| Compound | Space group | Functional | Vibrational entropy (50 K) [J/(mol K)] | Vibrational entropy (100 K) [J/(mol K)] | Vibrational entropy (200 K) [J/(mol K)] | Vibrational entropy (298 K) [J/(mol K)] | Vibrational entropy (600 K) [J/(mol K)] | Vibrational entropy (1000 K) [J/(mol K)] | experiment |
|---|---|---|---|---|---|---|---|---|---|
| AgScCr2O8 | I-4m2 | r2SCAN | 23 | 78 | 181 | 263 | 437 | 581 | - |
| Zr6O | P-31m, #162 | r2SCAN | 18.2 | 71.4 | 161.0 | 223.3 | 340.2 | 427.7 | - |
| MgB9N | R-3m, #166 | r2SCAN | 2 | 11 | 42 | 80 | 202 | 322 | - |
| MgSnAsP | Cc | r²SCAN+rVV10 | 15.6 | 42.4 | 90.0 | 124.4 | 190.4 | 240.8 | - |
| In2S3 | I4_1/amd, #141 | r2SCAN | 20.5 | 56.0 | 117.5 | 161.5 | 245.0 | 307.5 | standard entropy = 163.6 J/(mol K) (298.15 K, evaluated compilation) |
| AgCuPdF6 | P42nm | r2SCAN | 25.2 | 79.2 | 180.9 | 256.5 | 404.1 | 516.6 | - |
| CoRhF6 | P-1 | r²SCAN+U | 12.0 | 45.6 | 118.4 | 178.4 | 302.4 | 400.8 | - |
| GdCsS2 | R-3m, #166 | r²SCAN+rVV10 | 23.2 | 59.6 | 114.8 | 151.6 | 219.6 | 270.0 | - |